Calculated properties

r²SCAN+rVV10 gives trigonal Zn2TeSe (space group No. 156) (for T = 300 K) a median mean free path of heat carriers of 90 nm, a median group speed of heat-conducting phonon modes of 1.9 km s⁻¹ and a median lifetime of the phonons responsible for heat conduction of 45 ps. r²SCAN predicts that trigonal Pt3Cu2 (space group No. 164) has an average atomic basin volume of platinum from Bader analysis of 16.2 Å3 and an average atomic basin volume of copper from Bader analysis of 10.8 Å3. r²SCAN + SOC gives holes in LiAg3O2 (space group Ibam) (remark: The undoped crystal's own electrons and holes change the coefficient by 10 μV/K or more up to 10¹⁸ per cm³ at 900 K, and the second set's often at heavier doping and lower temperature too. Those values hang on the gap, and on giving electrons and holes the same relaxation time. r2SCAN usually makes a gap too narrow. HSE06 gives these bands a gap of 1.83 eV) a S at carrier concentration 1e+18 cm⁻³ and T = 300 K of 481 μV/K, a S at carrier concentration 1e+19 cm⁻³ and T = 300 K of 288 μV/K, a S at carrier concentration 1e+20 cm⁻³ and T = 300 K of 129 μV/K and a S at carrier concentration 1e+21 cm⁻³ and T = 300 K of 70 μV/K. r²SCAN-L gives arsenic replacing tin in tetragonal CaYSn2 (space group No. 123) (1 of 16 replaced) (remark: doubtful: it includes the strain energy of another functional's geometry) a substitutional energy of -0.49 eV. PET-OMat-S (machine-learned potential) predicts that rhombohedral Cd7S4Se3 (space group No. 160) has a lowest q = 0 optical phonon frequency ν_opt (minus sign if imaginary) of 20.75 cm^-1, an average lattice thermal conductivity at 300 K of 6.124 W/m-K, a lattice thermal conductivity κ⊥ (normal to c) at 300 K of 6.230 W/m-K, a phonon thermal conductivity along the c-axis at 300 K of 5.912 W/m-K and a lattice thermal conductivity (κxx + κyy + κzz)/3 at 300 K with one isotope per element of 6.267 W/m-K. r²SCAN gives monoclinic Ra2CaPuO6 (space group No. 12) an electron effective mass of 50.00 m_0. r²SCAN predicts that tetragonal Sr2CuNi3Sb4 (space group No. 115) has a mean density of states in a window of roughly ±0.4 eV centred on EF of 0.486 states/eV per atom. r²SCAN+rVV10 shifted to the HSE06 gap gives monoclinic arsenic dioxide (AsO2) (space group No. 7) a threshold energy for direct absorption of 1 per micrometer of 5.16 eV, a theoretical absorption onset relative to the band gap of 0.20 eV, a threshold energy for direct absorption of 10 per micrometer of 5.40 eV, an α_direct at λ = 589 nm of 0.00 per μm and an ideal solar cell efficiency for a 0.5 μm thick absorber with direct absorption only of 0.0 %. r²SCAN gives interstitial O in β-Si3N4 (space group P63/m) (remark: the host may rearrange around O_i(-2)) a transition level (2-/0) above Ev of 1.78 eV. r²SCAN predicts that tetragonal CuIn3Sb2Te2 (space group No. 115) (remark: doubtful: the gap is so narrow that the bands may be crossed or inverted) has a theoretical minimum direct band gap of 0.081 eV. r²SCAN+rVV10 predicts that 43.9Ta2O5-56.1SrO glass (mol%) (remark: a learned potential made the glass) has a ρ of 6.68 g/cm^3. r²SCAN+SOC gives arsenic replacing bismuth in tetragonal Mg2InBi (space group No. 123) (1 of 8 replaced) (remark: doubtful: it includes the strain energy of another functional's geometry) a substitutional energy of -0.35 eV. PET-OMat-S+D3(BJ) (machine-learned potential) gives cyclododecasulfur (sulphur) (at 6 GPa) an average volume per atom of 19.4 Å3/atom. When S (Pnnm) at ambient pressure is measured, the volume is 26.05 Å³/atom (diffraction). HSE predicts that tetragonal TiFeCo2 (space group No. 123) has a theoretical band gap of 0.00 eV. r²SCAN gives hexagonal LaRhIn (space group No. 189) a phonon energy at 50% accumulation of the 77 K electrical resistivity of 8.2 meV. r²SCAN + SOC predicts that tetragonal Co2Pd (space group No. 139) has a Co orbital magnetic moment (spin quantization axis along c) of 0.074 μ_B, a Pd orbital magnetic moment (spin quantization axis along c) of 0.024 μ_B, a mL(Co) with spins along the a direction of 0.070 μ_B and a mL(Pd) with spins along the a direction of 0.029 μ_B. HSE gives the (010) surface of Rb2In2As2O (space group C2/m) (8.6 Å film) a valence band maximum below the vacuum level of 4.29 eV. r²SCAN+rVV10 predicts that AgSeCl5 (space group C2/c) has a principal EFG component Vzz at the Ag site of -17.3 ×10²¹ V/m², an Ag quadrupolar asymmetry parameter ηQ of 0.35, a principal EFG component Vzz at the Se site of -11.4 ×10²¹ V/m² and a Se quadrupolar asymmetry parameter ηQ of 0.49. PBE0 gives rhombohedral Ba3La4O9 (space group No. 146) a net magnetic moment μ of 0.00 Bohr magnetons per atom. HSE06 + SOC gives hexagonal CaGa2P2 (space group No. 194) an intrinsic carrier density at 600 K of 2.3e+16 per cm³ and an intrinsic carrier density at 900 K of 5.2e+17 per cm³. r²SCAN gives Mo56Fe27Zr11W6 glass (remark: a learned potential made the glass; some cells are partly ordered) a specific heat capacity in the harmonic approximation at 100 K of 0.179 J/(g K), a specific heat capacity in the harmonic approximation at 150 K of 0.224 J/(g K), a specific heat capacity in the harmonic approximation at 200 K of 0.245 J/(g K), a specific heat capacity in the harmonic approximation at 250 K of 0.256 J/(g K), a specific heat capacity in the harmonic approximation at 300 K of 0.262 J/(g K) and a specific heat capacity in the harmonic approximation at 400 K of 0.269 J/(g K). r²SCAN+rVV10 gives Si0.71Al0.29O0.397N0.972 glass (remark: a learned potential made the glass) an ε∞ of 3.66 and an ε_static of 8.21. r²SCAN+U predicts that tetragonal MnCmO4 (space group No. 141) has an electron DOS effective mass of 7.9 m_0, a conduction-band effective DOS at 300 K of 5.6e+20 per cm³, a gap to the next-higher conduction band in the same spin channel of 0.42 eV, a hole effective mass mh* of 3.6 m_0, a valence band DOS mass of 17 m_0 and a Nv at 300 K of 1.8e+21 per cm³. r²SCAN+rVV10 predicts that Ti2NbSe6 (space group C2/m) has a number of electrons in occupied 3d states per Ti atom of 2.7, an occupied Ti 3d band centre relative to EF of -2.97 eV, a number of electrons in occupied 4d states per Nb atom of 4.0, a number of electrons in occupied 4p states per Se atom of 4.4 and an occupied Se 4p band centre relative to EF of -3.18 eV.